Computed values

Formula & Space group & System & Theory & Result & experimental value \\
\hline
RbRh2P2 & I4/mmm & element: Rh & r2SCAN, harmonic, at constant volume & harmonic heat capacity at 298 K by r2SCAN 112.5 J/(mol K) & - \\
Cd1 Sc2 Zn1 & Fm$\bar{3}$m, cubic & - & GGA-PBEsol & mean linear thermal expansion coefficient at 300 K 12.18 10⁻⁶/K; mean Grüneisen parameter at 300 K 1.410; heat capacity at constant pressure at 300 K 99.68 J/(mol K); entropy at 298.15 K 153.08 J/(mol K) & - \\
Cs1 Lu1 S2 & R$\bar{3}$m, rhombohedral & - & PET-OMAD-S (machine-learned potential) & lowest optical phonon at the zone centre (negative if imaginary) 52.30 cm⁻¹; mean linear thermal expansion coefficient at 300 K 12.59 10⁻⁶/K; thermal expansion coefficient across the c axis at 300 K 1.557 10⁻⁶/K; thermal expansion coefficient along the c axis at 300 K 34.66 10⁻⁶/K; mean Grüneisen parameter at 300 K 1.091; heat capacity at constant pressure at 300 K 96.64 J/(mol K) & - \\
H1 Ni1 & Fm$\bar{3}$m, cubic & - & PET-OMat, quasi-harmonic to first order, at constant pressure (on a structure that the potential relaxed and DFT didn't) & heat capacity at constant pressure at 300 K by a learned potential 39.4 J/(mol K) & - \\
β-Mg$_3$As$_2$ & P$\bar{3}$m1, trigonal & - & GGA-PBEsol & lowest optical phonon at the zone centre (negative if imaginary) 109.4 cm⁻¹; mean linear thermal expansion coefficient at 300 K 16.75 10⁻⁶/K; thermal expansion coefficient across the c axis at 300 K 14.97 10⁻⁶/K; thermal expansion coefficient along the c axis at 300 K 20.32 10⁻⁶/K; mean Grüneisen parameter at 300 K 1.549; heat capacity at constant pressure at 300 K 118.60 J/(mol K) & - \\
In1 Na1 Se2 & R$\bar{3}$m, rhombohedral & - & GGA-PBEsol & lowest optical phonon at the zone centre (negative if imaginary) 93.47 cm⁻¹; mean linear thermal expansion coefficient at 300 K 19.99 10⁻⁶/K; thermal expansion coefficient across the c axis at 300 K 16.41 10⁻⁶/K; thermal expansion coefficient along the c axis at 300 K 27.15 10⁻⁶/K; mean Grüneisen parameter at 300 K 1.460; heat capacity at constant pressure at 300 K 99.12 J/(mol K) & - \\
PbF2 & Fm-3m & - & GGA-PBE & lowest optical phonon at the zone centre (negative if imaginary) 98.46 cm⁻¹; mean linear thermal expansion coefficient at 300 K 32.79 10⁻⁶/K; mean Grüneisen parameter at 300 K 3.024; heat capacity at constant pressure at 300 K 77.58 J/(mol K); entropy at 298.15 K 115.74 J/(mol K) & linear thermal expansion coefficient 29 10⁻⁶/K (β, 300 K), Grüneisen parameter 0.8 (fluorite, low-temperature limit), heat capacity 17.75 cal/(mol K) (β, 298 K), standard entropy 114.4 J/(mol K) (β, 298.15 K) \\
Li2PbBi & Fm-3m & - & r2SCAN+rVV10, harmonic, at constant volume & harmonic heat capacity at 298 K by r2SCAN 94.4 J/(mol K) & - \\
Y2O2Se & P-3m1 & temperature: 300 & PET-OMAD, anharmonic (SCPH), at 300 K, on a structure that the potential relaxed and DFT didn't & volume at 300 K by SCPH in a learned potential 17.03 Å³ per atom; vibrational entropy at 300 K by SCPH in a learned potential 124.0 J/(mol K) & - \\
ilmenite-type MgTiO$_3$ & - & - & PET-OMAD-S (machine-learned potential) & mean linear thermal expansion coefficient at 300 K 8.728 10⁻⁶/K; mean Grüneisen parameter at 300 K 1.438; heat capacity at constant pressure at 300 K 93.70 J/(mol K); entropy at 298.15 K 76.45 J/(mol K) & linear thermal expansion coefficient 9.2 10⁻⁶/K (313 to 673 K, commercial dielectric ceramic grade), heat capacity 91.9 J/(mol K) (298 K), standard entropy 74.52 J/(mol K) (298 K) \\
chalcopyrite AgGaTe$_2$ & - & - & PET-OMAD-S (machine-learned potential) & lowest optical phonon at the zone centre (negative if imaginary) 31.26 cm⁻¹; mean linear thermal expansion coefficient at 300 K 8.470 10⁻⁶/K; mean Grüneisen parameter at 300 K 0.875; heat capacity at constant pressure at 300 K 97.24 J/(mol K); entropy at 298.15 K 178.00 J/(mol K) & linear thermal expansion coefficient 9.12 10⁻⁶/K (chalcopyrite, 301 K, average over axes, X-ray powder diffraction), standard entropy 186.8 J/(mol K) (298 K, EMF) \\
O6 Ra2 Ta1 Y1 & Fm$\bar{3}$m, cubic & - & PBEsol, quasi-harmonic to first order, at constant pressure, with the electrons' part, if any & heat capacity at constant pressure at 300 K by PBEsol 212 J/(mol K) & - \\
F2 Hg1 & Fm$\bar{3}$m, cubic & - & LDA & lowest optical phonon at the zone centre (negative if imaginary) 207.5 cm⁻¹; mean linear thermal expansion coefficient at 300 K 19.12 10⁻⁶/K; mean Grüneisen parameter at 300 K 2.461; heat capacity at constant pressure at 300 K 71.52 J/(mol K); entropy at 298.15 K 97.56 J/(mol K) & - \\
Ac1 Br6 La1 & P$\bar{6}$, hexagonal & - & PBEsol, harmonic, at constant volume & harmonic heat capacity at 298 K by PBEsol 195.2 J/(mol K) & - \\
Br3 Li1 Sr1 & Cmcm, orthorhombic & element: Li & r2SCAN+rVV10, harmonic & ratio of the lowest phonon gap's upper edge to its lower (1 if there is no gap) by r2SCAN 1.09; zero-point energy by r2SCAN 22.6 meV per atom; vibrational entropy at 298 K by r2SCAN 209.5 J/(mol K); harmonic heat capacity at 298 K by r2SCAN 120.5 J/(mol K); mean frequency of Li's vibrations by r2SCAN 209 cm⁻¹; root-mean-square displacement of Li along one axis at 298 K by r2SCAN 0.220 Å & - \\
I1 Na1 & Fm$\bar{3}$m, cubic & - & LDA & mean linear thermal expansion coefficient at 300 K 36.52 10⁻⁶/K; mean Grüneisen parameter at 300 K 1.735; heat capacity at constant pressure at 300 K 51.58 J/(mol K); entropy at 298.15 K 94.24 J/(mol K) & linear thermal expansion coefficient 48 10⁻⁶/K (NaCl type), Grüneisen parameter 1.74, heat capacity 52.1 J/(mol K) (298 K), standard entropy 98.5 J/(mol K) (298 K) \\
L12 ScRh$_3$ & - & - & GGA-PBEsol & mean linear thermal expansion coefficient at 300 K 9.289 10⁻⁶/K; mean Grüneisen parameter at 300 K 2.145; heat capacity at constant pressure at 300 K 98.48 J/(mol K); entropy at 298.15 K 131.32 J/(mol K) & - \\
Fe1 Li3 Mo1 O5 & P1, triclinic & - & harmonic phonons (r2SCAN, with PBEsol+U's Born charges) & vibrational entropy at 298 K by r2SCAN 157 J/(mol K); lowest phonon among the waves that double the cell (negative if imaginary) by r2SCAN 79 cm⁻¹; highest phonon at Γ without the LO shift by r2SCAN 713 cm⁻¹; mean phonon frequency by r2SCAN 380 cm⁻¹; zero-point energy by r2SCAN 70.6 meV per atom; most imaginary phonon (negative, or 0 if there is none) by r2SCAN 0 cm⁻¹ & - \\
Na1 Sb2 Sn2 & R$\bar{3}$m, rhombohedral & - & r2SCAN+rVV10, harmonic, at constant volume & harmonic heat capacity at 298 K by r2SCAN 121.5 J/(mol K) & - \\
Hf1 N1 Ti2 & Cmmm, orthorhombic & - & PBEsol, quasi-harmonic to first order, at constant pressure & heat capacity at constant pressure at 300 K by PBEsol 84.0 J/(mol K) & - \\
HgZnSe2 & R3m & - & GGA-PBEsol & lowest optical phonon at the zone centre (negative if imaginary) 30.10 cm⁻¹; mean linear thermal expansion coefficient at 300 K 5.272 10⁻⁶/K; mean Grüneisen parameter at 300 K 0.569; heat capacity at constant pressure at 300 K 96.32 J/(mol K); entropy at 298.15 K 172.76 J/(mol K) & - \\
Au1 Ge1 Sc1 & P$\bar{6}$m2, hexagonal & element: Au & PBEsol, harmonic & ratio of the lowest phonon gap's upper edge to its lower (1 if there is no gap) by PBEsol 1; zero-point energy by PBEsol 28.2 meV per atom; vibrational entropy at 298 K by PBEsol 108.6 J/(mol K); mean frequency of Au's vibrations by PBEsol 96 cm⁻¹; mean force constant of Au by PBEsol 132 N/m; root-mean-square displacement of Au along one axis at 0 K by PBEsol 0.0327 Å & - \\
wurtzite CdS & P63mc & - & GGA-PBEsol & lowest optical phonon at the zone centre (negative if imaginary) 44.10 cm⁻¹; mean linear thermal expansion coefficient at 300 K 3.558 10⁻⁶/K; mean Grüneisen parameter at 300 K 0.423; heat capacity at constant pressure at 300 K 46.34 J/(mol K); entropy at 298.15 K 72.84 J/(mol K) & linear thermal expansion coefficient 4 10⁻⁶/K (wurtzite), Grüneisen parameter -0.8 (wurtzite, low-temperature limit, from thermal expansion), heat capacity 47.38 J/(mol K) (300 K, handbook value), standard entropy 74 J/(mol K) (298 K) \\
K2BaSiO4 & I4/mcm & element: Si & PBEsol, harmonic, at constant volume & harmonic heat capacity at 298 K by PBEsol 158.4 J/(mol K) & - \\